Computed values

r2SCAN+rVV10 gives SrPd2Bi2 (P4/nmm) a width of the hyperbolic region of 0.00 eV and an average interband ε₂ between 800 and 2500 nm of 35.

r2SCAN meta-GGA predicts that Hg2PbSSe2 (P3m1) has a D(E) averaged from about 0.2 eV below to about 0.2 eV above EF of 0.148 states/eV per atom.

r2SCAN meta-GGA predicts that amorphous Co74P18Nb8 (remark: a learned potential made the glass) has a harmonic cV at 500 K of 0.424 kJ/(kg K) and a harmonic cV at 600 K of 0.429 kJ/(kg K).

r2SCAN meta-GGA predicts that MnW3Ta4 (P4/mmm) has an electronic DOS at the Fermi energy of 0.51 per eV per atom.

r2SCAN+rVV10 gives a cubic LaSe(100)/cubic Nb3Al2C(100) stack a separation work of 1.83 J/m², a minimum distance across the interface d_min of 2.65 Å and a CPD of -1.78 eV.

r2SCAN+rVV10 predicts that Pa2BrCl8 (C2/m) has an E_above_hull of 93 meV atom⁻¹, a cohesive energy of 4.40 eV/atom, a density of 3.64 g/cm³ and a formation energy E_f calculated with spin–orbit coupling (SOC) of -2.072 eV/atom.

r2SCAN meta-GGA gives AgTe2F11 (Ima2) an electric field gradient (EFG) Vzz at silver nuclei of 11.0 ×10²¹ V/m² and a quadrupole asymmetry parameter for silver of 0.21.

r2SCAN with HSE06 band edges predicts that C on the O site (C(O)) in titanium dioxide(B) (site 4i at 0.26 0 0.15) (remark: further charges may be stable) has an ε(2-/4+) − Ev of 2.95 eV and an Ec − ε(2-/4+) of 1.43 eV.

HSE06 hybrid DFT predicts that wurtzite gallium nitride (P6_3mc) has a lowest Γ-point phonon frequency excluding acoustic modes (imaginary reported as negative) of 144.9 cm⁻¹.

r2SCAN meta-GGA gives AlMgY (P6_3/mmc) an interband ε2 at 0.5 eV of 29, an interband ε2 at 0.75 eV of 21, an interband ε2 at 1 eV of 20, an interband ε2 at 1.25 eV of 24, an interband ε2 at 1.5 eV of 29 and an interband ε2 at 2 eV of 27.

r2SCAN meta-GGA gives InAlMoO6 (P42nm) (at 300 K) a lattice thermal conductivity of 7.7 W/m·K, a lattice contribution to thermal conductivity in the isotopically pure limit of 7.8 W/m·K, a phonon thermal conductivity for a grain size of 100 nm of 5.4 W/m·K, a lattice heat diffusivity of 2.8 mm²/s, a CV/V of 2.77 MJ/(m³ K) and a heat-capacity-weighted anharmonic linewidth-to-frequency ratio in percent of 2.1.

r2SCAN meta-GGA predicts that a neutral Al monovacancy (V(Al)) (site 1 of 3) in Al4Pt3IrCa2 (P-4m2) (30-atom cell) has a mean outward NN displacement Δr around the defect of -0.004 Å and a maximum host-atom displacement of 0.056 Å.

r2SCAN meta-GGA predicts that Al5IrLa (P4/mmm) has a width of the hyperbolic region of 0.00 eV and an average interband ε₂ between 800 and 2500 nm of 26.

r2SCAN meta-GGA predicts that the (11-2) surface of Mn4Co4GeSi3 (Pm) has a surface formation energy of 1.95 J/m².

r2SCAN+rVV10 gives a neutral S monovacancy (V(S)) in zirconium trisulfide (P2_1/m) (site 2e at 0.03 0.25 0.83, S-rich) a formation energy before relaxation of 1.37 eV and a net moment change of 0.0 μB.

r2SCAN + SOC predicts that electron carriers in Sr2PO3N (Pnma) has a 300 K Seebeck coefficient when doped to 1e+18 carriers per cubic centimeter of -403 uV/K, a 300 K Seebeck coefficient when doped to 1e+19 carriers per cubic centimeter of -213 uV/K and a 300 K Seebeck coefficient when doped to 1e+20 carriers per cubic centimeter of -68 uV/K.

r2SCAN meta-GGA predicts that Fe2YbGe2 (I4/mmm) has a net magnetization of 1.03 μB/atom.

r2SCAN+rVV10 predicts that amorphous Sb57S43 (remark: a learned potential made the glass) has a density of 4.779 g/cm³, an E of 24.163 GPa, a mean coordination number ⟨r⟩ of 2.650, a bond length averaged over all bonds of 2.640 Å and an E_form of -0.093 eV/atom.

GGA-PBEsol predicts that Li5Se (P-62m) has a free-carrier plasma energy averaged over all directions of 2.842 eV, an intraband plasma energy for polarisation parallel to the basal plane of 2.723 eV, a Drude ħω_p (c-axis component) of 3.066 eV, a (ρλ)_avg over directions of 23.67 10⁻¹⁶ Ω m², a ρλ figure of merit for basal-plane transport of 24.70 10⁻¹⁶ Ω m² and a ρλ figure of merit for c-axis transport of 21.85 10⁻¹⁶ Ω m².

r2SCAN meta-GGA predicts that In3IrK (Pm-3m) has an electronic DOS at the Fermi energy of 0.60 per eV per atom.

r2SCAN meta-GGA gives monoclinic nickel tungstate (-0.75% biaxial strain in the (010) plane) (remark: not the ground state; without LO-TO splitting) an ω_max(Γ) of 882 cm⁻¹. In experiments on unstrained NiWO4 (wolframite, monoclinic P2/c), the highest zone-centre phonon is 890 cm⁻¹ (powder, Raman spectroscopy).

r2SCAN meta-GGA predicts that IrMnLaSi2 (I-4m2) has a La 5d orbital occupancy per atom of 2.4, a lanthanum 5d band centre (filled states only, Fermi level at zero) of -2.95 eV, a La 4f orbital occupancy per atom of 0.2, a lanthanum 4f band centre (filled states only, Fermi level at zero) of -2.27 eV, a Mn 3d orbital occupancy per atom of 5.6 and a manganese 3d band centre (filled states only, Fermi level at zero) of -3.02 eV.

rSCAN predicts that Li4Ag (I4/m) has a D(E) averaged from about 0.4 eV below to about 0.4 eV above EF of 0.355 states/eV per atom.

r2SCAN meta-GGA gives B2 lead sulfide an unscreened Drude plasma energy of 1.68 eV, a lowest plasmon excitation energy of 0.46 eV, a width of the transparency window above the plasmon of 0.53 eV, a fraction of incident sunlight absorbed by an opaque specimen of 60 %, a VLT (10 nm film) of 31 % and an average interband ε₂ between 800 and 2500 nm of 1.5.